Simulation summary

SrCd2H6 (P-31m)
functional: PBEsol
formation energy: 0.02 eV/atom

La2Zr2O7 (Cmc21)
functional: HSE06
formation energy: -3.58 eV/atom
observed: La2Zr2O7 (Fd-3m): formation enthalpy -4102 kJ/mol (powder, 298 K, high-temperature oxide melt drop solution calorimetry)

As3 Na1 Pd4 (Imm2)
functional: r2SCAN
formation energy: -0.42 eV/atom

ordered Cd0.125Zn0.875O (P3m1)
functional: PBEsol
formation energy: -1.41 eV/atom

GdVO4 (I41/amd)
functional: BLYP
formation energy: -3.18 eV/atom

Br6 Rb1 Tl2 V1 (R-3)
functional: r2SCAN+U+rVV10
formation energy: -1.17 eV/atom

Ag1 Al2 As1 Se2 (I-4m2)
functional: PBEsol
formation energy: -0.50 eV/atom

Ag6 Sc2 Y1 (C2/m)
functional: r2SCAN
formation energy: -0.22 eV/atom

LaEuI4 (C2/c)
functional: r2SCAN+rVV10
formation energy: -1.76 eV/atom

MoTaC2 (P63/mmc)
functional: PBEsol
formation energy: -0.23 eV/atom

LaIn3 (P63/mmc)
functional: r2SCAN
formation energy: -0.60 eV/atom
observed: LaIn3 (AuCu3 type, Pm-3m): formation enthalpy -209 kJ/mol (298 K, calorimetry)

F6 Li1 Mg1 V1 (P42nm)
functional: r2SCAN+U
formation energy: -3.43 eV/atom